Simulation summary

Task: estimate the MACE-MPA-0 (machine-learned potential) result for L12 Ir3Ta in Pm-3m.
Answer: mean atomic volume 15 A^3/atom
As measured, it has a volume of 14.70 Å³/atom (diffraction).

Task: estimate the r2SCAN result for rhombohedral Au2PdBa in R-3m.
Answer: average Bader charge of Ba 1.39 e, average Bader charge of Pd -0.26 e and average Bader charge of Au -0.56 e

Task: estimate the r²SCAN+U shifted to the HSE06 gap result for monoclinic W3MnLi4O12 in P2.
Answer: E_onset (direct absorption, α = 1/μm) 2.99 eV, computed absorption onset energy minus bandgap 0.19 eV, E_onset (direct absorption, α = 10/μm) 4.75 eV, absorption coefficient at 589 nm from direct transitions 0.00 per μm and ideal solar cell efficiency η (thickness L = 0.5 μm, direct absorption) 4.1 %

Task: estimate the rMS-RPBEl result for Ti5Cr in Cmmm (+1.5% shear strain between [001] and [010]).
Answer: N(E) within ~0.2 eV of EF 1.164 states/eV per atom

Q: What does r2SCAN give for trigonal MoVP2 in P-3m1?
A: The reflectance at a wavelength of 450 nm is 47 %, the reflectance at a wavelength of 550 nm is 53 %, the reflectance at a wavelength of 633 nm is 55 % and the reflectance at a wavelength of 650 nm is 55 %.

Task: estimate the r²SCAN+U result for tetragonal NpTl2F6 in P4_2/mnm.
Answer: average Bader charge of Tl 0.91 e, average Bader charge of Np 2.78 e and average Bader charge of F -0.77 e

Task: estimate the MEAM (force field) result for MnCo in Pmma.
Answer: lowest zone-centre optic mode frequency (negative when imaginary) 127.0 cm^-1

Task: estimate the r2SCAN result for orthorhombic Ga4Y2La in Immm.
Answer: elastic tensor component C44 47.2 GPa, elastic tensor component C55 52.5 GPa and elastic tensor component C66 63.3 GPa

Q: What does r²SCAN + SOC give for rock-salt cadmium sulphide (remark: The undoped crystal's own electrons and holes change the coefficient by 10 μV/K or more up to 10¹⁸ per cm³ at 600 K and up to 10¹⁹ at 900 K, and the second set's often at heavier doping and lower temperature too. Those values, of which some even have their sign reversed, hang on the gap, and on giving electrons and holes the same relaxation time. r2SCAN usually makes a gap too narrow. HSE06 gives these bands a gap of 1.23 eV)?
A: The intrinsic conductivity per unit relaxation time (σ/τ) at T = 600 K is 0.025 ×10¹⁸ per Ω m s and the intrinsic conductivity per unit relaxation time (σ/τ) at T = 900 K is 0.45 ×10¹⁸ per Ω m s.

Task: estimate the r²SCAN+rVV10 shifted to the HSE06 gap result for CaAl2Si2-type Mg2BaAs2.
Answer: ordinary-ray index of refraction at a wavelength of 589 nm 3.38 and refractive index nc at 589 nm 3.47

Task: estimate the HISS result for tetragonal AlCu2Ti in P4/mmm.
Answer: mean atomic volume 14 A^3/atom
Experimentally, AlCu2Ti (Fm-3m) has a volume of 13.66 Å³/atom (diffraction).

Task: estimate the r2SCAN result for GdCuSi2 in Cmcm.
Answer: total magnetic moment per atom 0.0 μB/atom

Task: estimate the r²SCAN+U result for monoclinic Ni2CeF8 in C2/m.
Answer: electron effective mass along c 18 m₀

Task: estimate the r2SCAN result for hexagonal Sn2Al3CoZr3 in P-62m.
Answer: bandgap calculated with spin–orbit coupling (SOC) 0.00 eV

Q: What does HISS give for double perovskite OsScCa2O6 (remark: not the ground state)?
A: The total magnetic moment per atom is 0.3 μB/atom.

Q: What does r2SCAN give for rhombohedral CrScN2 in R-3m?
A: The elastic tensor component C11 is 487 GPa, the elastic tensor component C12 is 116 GPa, the elastic tensor component C13 is 119 GPa, the elastic tensor component C33 is 463 GPa, the elastic tensor component C44 is 194 GPa and the elastic tensor component C14 is 15.3 GPa.